Computed values

DFT-r2SCAN predicts that RuTiMgLiO₆ (R3, no. 146) has a formation energy of -2.32 eV per atom.
DFT-r2SCAN gives Ba2EuNbO6 (C2/m) a magnetic moment of 0.60 μB per atom.
DFT-r2SCAN gives TaTi2C2N (P-3m1) a formation energy of -1.28 eV per atom.
DFT-PBEsol gives Pt₂Ca₂Li (Immm, no. 71) a density of 7.81 g/cm³ and a states at Fermi level of 0.33 per eV per atom.
r2SCAN+D4 gives H5IO3 (Pc) a volume of 12.4 Å³ per atom.
PET-OMAD-S (machine-learned potential) predicts that SnPtMgLi (F4̄3m, no. 216) has a shear modulus (Hill average) of 39.11 GPa, a Young's modulus (Hill average) of 102.6 GPa, an elastic constant C11 of 110.9 GPa, an elastic constant C12 of 80.32 GPa, an elastic constant C44 of 71.85 GPa and a Poisson's ratio (Hill average) of 0.311.
DFT-PBEsol predicts that γ-tin(II) fluoride (P4₁2₁2, no. 92) (+1% biaxial strain parallel to (001)) has a static dielectric constant of 17.3.
Slack's formula on r2SCAN+rVV10's elastic constants gives Be₂ZnN₂ (I4/mmm, no. 139) a lattice thermal conductivity at 300 K by Slack's formula of 0.8 W/(m K).
DFT-r2SCAN gives Hf₂PbBaO₆ (P4/mmm, no. 123) (remark: doubtful) a hole mass (harmonic mean over directions) of 1.543 m_e.
derived from r2SCAN+U and from harmonic phonons (PBEsol) gives layered LiCoO2 (R-3m) a harmonic heat capacity per volume at 298 K by PBEsol of 3.75 MJ/(m³·K).
a learned potential, quasi-harmonic to first order, on a structure that the potential relaxed and DFT didn't gives Ga₃CdEr (Imma, no. 74) a mean linear thermal expansion at 300 K by a learned potential of 17.8 10⁻⁶/K, a mean Grüneisen parameter at 300 K by a learned potential of 1.88, a thermal pressure coefficient at 300 K by a learned potential of 3.92 MPa/K, a thermal expansion along a at 300 K by a learned potential of 17.1 10⁻⁶/K, a thermal expansion along b at 300 K by a learned potential of 19.7 10⁻⁶/K and a thermal expansion along c at 300 K by a learned potential of 16.7 10⁻⁶/K.
DFT-PBEsol gives a NiFeMn(110) slab (Pmmm, no. 47) (4.0 Å thick) (remark: doubtful) a work function of 4.85 eV.
r2SCAN+rVV10 predicts that Tl₃SbS₃ (R3m, no. 160) has a hole mass in the heaviest direction of 1.05 mₑ, a holes' distance to the next band at their edge of 0.00 eV, an electrons' least distance to the next band, among the states near their edge of 0.29 eV, a holes' least distance to the next band, among the states near their edge of 0.00 eV and a mean mass of the heavier carrier of 0.72 mₑ. In the lab, it shows a hole mass of 0.196 m_e (light holes, 10 K, from exciton line shapes in wavelength-modulated reflection).
r2SCAN+rVV10 gives Hf₂In₃NCl₂ (P3̄m1, no. 164) a spin polarisation of the current, negative for the minority spin of 0.0 %, a root-mean-square Fermi velocity of 9.31 10⁵ m/s, a resistivity times mean free path of 15.7 10⁻¹⁶ Ω m², a resistivity times mean free path, along the best axis of 10.5 10⁻¹⁶ Ω m² and a highest plasma frequency of any direction of 6.82 eV.
DFT-r2SCAN predicts that CsCl-type IrHf (non-spin-polarized) has a formation energy of -0.93 eV per atom. Experiment gives IrHf (phase not stated) a formation enthalpy of -196.1 kJ/mol, or -1.016 eV/atom (crystal structure not reported).
DFT-r2SCAN gives K3Nb3MoO12 (R3m) a volume of 13.3 Å³ per atom.